DFT-r2SCAN predicts that ordered Sc0.5Al0.5N (P3m1) has a mh* (harmonic average over directions) of 2.793 m_0.
In experiments on K2Te (Fm-3m), the volume is 45.15 Å³/atom (diffraction). DFT-PBEsol gives antifluorite potassium telluride a volume per atom of 44 Å3/atom.
Experimentally, InN (P63mc) at ambient pressure has a volume of 15.39 Å³/atom (diffraction). DFT-PBEsol gives hexagonal indium(III) nitride (at 3 GPa) a volume per atom of 15 Å3/atom.
In the lab, CrPt3 (Pm-3m) shows a saturation moment per atom of 0.63 μB (spontaneous magnetization). DFT-PBE predicts that L12 CrPt3 (Pm-3m) has a magnetic moment of 0.7 μB/atom.
r²SCAN+rVV10 predicts that Sr2CrCl6 (P-1) has a volume per atom of 25 Å3/atom.
DFT-PBE predicts that Na4VO4Cl (P4/nmm) has a magnetic moment of 0.0 μB/atom.
DFT-PBEsol gives GaAl2N3 (I4/mmm) (-1.5% biaxial strain in the (100) plane) a volume per atom of 8 Å3/atom.
PET-OMat-S (machine-learned potential) predicts that Hf2PbSi (Pmn21) has a lowest optical phonon frequency at Γ (imaginary shown as negative) of 47.25 1/cm.